{"formula": "CoGe2", "sg": "Cmce", "case": "(100) biaxial strain, ε = +3%", "xc": "HSE06", "calculated energy band gap [eV]": 0.0, "measured": "unstrained CoGe2 (phase not stated): band gap = 0 eV (metallic, no gap)"}
{"formula": "CaCuAs", "sg": "P-6m2", "xc": "r2SCAN", "formation energy from the elements [eV per atom]": -0.9}
{"formula": "B19 TiPt", "sg": "Pmma", "xc": "HSE06", "remark": "without LO-TO splitting", "highest optical phonon frequency at Γ [cm⁻¹]": 259}
{"formula": "ordered Mg0.5Cd0.5Te", "sg": "Pmn21", "xc": "r2SCAN + SOC", "r2SCAN band gap with spin-orbit coupling [eV]": 1.83}
{"formula": "NbC", "sg": "F-43m", "xc": "HSE06", "V/N [A^3/atom]": 14, "measured": "NbC (Fm-3m): volume = 11.16 Å³/atom (diffraction)"}
{"formula": "defect pyrochlore RbFe2F6", "xc": "r2SCAN+U", "EFG tensor eigenvalue Vzz for Rb [×10²¹ V/m²]": 2.03, "ηQ(Rb)": 0.48, "magnitude of e²qQ/h at the Rb site [MHz]": 6.54, "highest ν_NQR(Rb) [MHz]": 3.40}
{"formula": "As9F", "sg": "P3", "xc": "r2SCAN+rVV10", "volumetric mass density [g/cc]": 3.17, "energy relative to competing phases [meV per atom]": 85, "cohesive energy [eV per atom]": 3.06}
{"formula": "Fe8O9(OH)6", "sg": "C2", "xc": "r2SCAN+U+rVV10", "volumetric mass density [g/cc]": 4.38, "energy relative to competing phases [meV per atom]": 56}
{"formula": "Sr2Mn(OH)6", "sg": "P21/c", "xc": "r2SCAN+U", "K/G": 1.92, "P-wave velocity VP [km/s]": 4.99, "S-wave velocity VS [km/s]": 2.77, "average speed of sound [km/s]": 3.08, "TD [K]": 428, "minimal lattice thermal conductivity (k_min) [W m-1 K-1]": 1.3}
{"formula": "In5As3S3", "sg": "Pmm2", "xc": "Boltzmann equation in r2SCAN+rVV10", "fraction of the phonon thermal conductivity carried by interband tunneling at 300 K (r2SCAN BTE) [%]": 1.94, "r2SCAN Boltzmann-transport lattice thermal conductivity anisotropy (highest/lowest direction) at 300 K": 2.72, "lattice contribution to the thermal conductivity along the least conducting axis at 300 K, calculated by solving the BTE with the r²SCAN functional [W m-1 K-1]": 2.32, "mean phonon Γ/ω at 300 K (r2SCAN BTE) [%]": 1.70, "average κL at 300 K (BTE, r2SCAN) [W m-1 K-1]": 4.00}
{"formula": "TbAuSn", "sg": "P63mc", "xc": "r2SCAN", "CIELAB lightness L*": 80, "a*": -1, "CIE 1976 b* coordinate": 1, "colour coordinate C* (CIELAB)": 1}
{"formula": "KGaTe2", "sg": "I4/mcm", "case": "Te vacancy", "xc": "the study of a defect in DD-RSH-CAM (in r2SCAN+rVV10's lattice)", "donor level below the CBM (DD-RSH-CAM) [eV]": 0.86, "energy distance from the anion vacancy's deepest charge transition level to the closer band edge with the DD-RSH-CAM hybrid functional [eV]": 0.86}
{"formula": "SrPt", "sg": "P63/mmc", "xc": "r2SCAN", "V/N [A^3/atom]": 28}
{"formula": "La3InO6", "sg": "Cmc21", "case": "V_O center", "xc": "the study of a defect (r2SCAN, against HSE06's band edges)", "mid-gap defect formation energy in the most favourable chemical-potential limit [eV]": 0.06}
{"formula": "FeRhPdZn", "sg": "F-43m", "case": "(110) surface, 4.2 Å film", "xc": "HSE06", "electron work function [eV]": 4.5}
{"formula": "TiPd4Pt3", "sg": "Immm", "xc": "r2SCAN", "plasma energy [eV]": 4.07, "Fermi velocity vF (rms) [×10⁵ m/s]": 3.63, "ρ·λ [×10⁻¹⁶ Ω m²]": 12.9, "minimum unscreened plasma frequency [eV]": 3.06, "largest principal value of ωp [eV]": 4.52, "ρλ along the most favorable axis [×10⁻¹⁶ Ω m²]": 10.5}
{"formula": "Tb2Co2I (0001) surface", "sg": "P63/mmc", "case": "outermost layer a half layer of I, subsurface Tb", "xc": "r2SCAN", "electron work function [eV]": 3.5}
{"formula": "PtAlO4", "sg": "I41md", "case": "neutral V_Al center, 24-atom simulation cell, with respect to the elemental phases", "xc": "PET-MAD-S 1.6 (machine-learned potential)", "defect formation energy [eV]": 12.5}
{"formula": "Co3AgCu4", "sg": "Cm", "case": "+3.38% shear, axes [100] and [010]", "xc": "r2SCAN", "net magnetic moment μ [μB per atom]": 0.7}
{"formula": "Pb3ZrTi2O9", "sg": "Pmm2", "case": "V_Ti center", "xc": "r2SCAN with HSE06 band edges", "0–0 transition energy for electron capture starting from charge state 0 [eV]": 2.63, "lattice reorganization energy λ (e⁻ capture, initial q = 0) [eV]": 1.14, "average phonon energy ⟨ħω⟩ for electron trapping at a defect of charge 0 [meV]": 103, "emission maximum assuming radiative electron capture by a center of charge 0 [eV]": 1.50, "photoluminescence linewidth at 300 K for recombination of a conduction-band electron with the defect in charge state 0 [eV]": 0.82}
{"formula": "Ba5As2O2", "sg": "Ima2", "xc": "r2SCAN and r2SCAN+rVV10", "remark": "signs depend on the cell's orientation", "r23 [pm/V]": 3.24, "r51 [pm/V]": 1.94, "r33 [pm/V]": -1.61, "r42 [pm/V]": 0.48, "r13 [pm/V]": 0.36}
{"formula": "Ba2Pt4Zn3Ge", "sg": "P-4m2", "xc": "r2SCAN", "shortest Pt–Ge bond length [Å]": 2.55, "shortest Pt–Zn bond length [Å]": 2.55, "shortest Ba–Pt bond length [Å]": 3.36}
{"formula": "Pm-3m ScAl3(111) on Cmc21 Al4CO4(110)", "xc": "r2SCAN+rVV10 with HSE06 band edges", "remark": "this method failed a lab check: a barrier's change between two metals on one substrate", "n-type Schottky barrier [eV]": 2.16, "p-type Schottky barrier [eV]": 3.05}
{"formula": "LaFe4Zn8", "sg": "I4/mmm", "xc": "r2SCAN", "maximum spin moment within an atomic sphere [μ_B]": 2.69, "energy by which the best altermagnetic configuration is favored over the best non-altermagnetic one [meV per magnetic atom]": -2.8}